Q: What does HSE06 give for K3Ag3Sb2 (R-3m)?
A: The theoretical direct gap E_g^dir is 1.66 eV, the theoretical E_g (with SOC) is 1.51 eV and the theoretical smallest direct gap including spin–orbit coupling (SOC) is 1.51 eV.

Task: estimate the r2SCAN result for Hf3Cu2Zn9 (Immm, No. 71).
Answer: intensity reflection coefficient at 450 nm 45 %, intensity reflection coefficient at 550 nm 49 %, intensity reflection coefficient at 633 nm 56 % and intensity reflection coefficient at 650 nm 56 %

Task: estimate the r2SCAN+rVV10 result for non-crystalline silicon strontium lanthanum oxynitride (Sr/(Si+Sr+La) = 0.24, La/(Si+Sr+La) = 0.17, N/(N+O) = 0.34) (remark: a learned potential made the glass).
Answer: high-frequency dielectric constant 3.37 and static permittivity ε_s 12.2

Q: What does r2SCAN+rVV10 give for cadmium fluoride (110)/tricalcium tungstate (010), coincidence cell 2?
A: The ideal work of separation is 1.69 J/m^2, the shortest interfacial contact distance is 2.15 angstrom and the interface dipole is -1.07 eV.

Q: What does r2SCAN+rVV10 give for BaLaTe4 (C2/m, No. 12)?
A: The stiffness matrix element C44 is 20.8 GPa, the stiffness matrix element C55 is 24.4 GPa, the stiffness matrix element C66 is 12.6 GPa, the stiffness matrix element C15 is 4.7 GPa, the stiffness matrix element C25 is -5.8 GPa and the stiffness matrix element C35 is 4.2 GPa.

Q: What does BEEF-vdW give for TaGeSe2 (P63/mmc)?
A: The ΔE_f is -0.43 eV per atom.

Task: estimate the r2SCAN result for chalcopyrite silver aluminum sulfide.
Answer: atomic volume 21.2 A^3/atom
In the lab, it shows a volume of 20.80 Å³/atom (diffraction).

Task: estimate the vdW-DF2 result for substitutional Ti on the Hf site in HfNb2P (Cmcm, No. 63) (site fraction 1/6).
Answer: N(E) within ~0.4 eV of E_F 0.567 states/eV per atom

Task: estimate the r2SCAN+rVV10 result for C15H12O7 (P-1).
Answer: electron density-of-states effective mass 4.6 m0, conduction-band effective DOS at 300 K 2.5e+20 cm⁻³, energy offset of the second conduction band from the first 0.13 eV, hole effective mass m_p* 46 m0, m_h* (DOS) 14 m0 and effective valence band density of states (300 K) 1.4e+21 cm⁻³

Q: What does HSE06 give for TiSbTe (Immm)?
A: The theoretical band gap E_g is 0.00 eV.

Q: What does PBEsol give for Ag2HgGeTe4 (I-42m, No. 121) (biaxially strained by +1.5% in the (100) plane, cell otherwise fixed)?
A: The softest optical mode frequency at q = 0 (negative if unstable) is 26.98 cm⁻¹.

Task: estimate the r2SCAN+rVV10 result for C8H5CrNO3 (P2_1/c, No. 14).
Answer: average Bader volume of N 14.8 Å^3, average Bader volume of H 5.6 Å^3, average Bader volume of Cr 8.9 Å^3, average Bader volume of C 10.2 Å^3 and average Bader volume of O 19.5 Å^3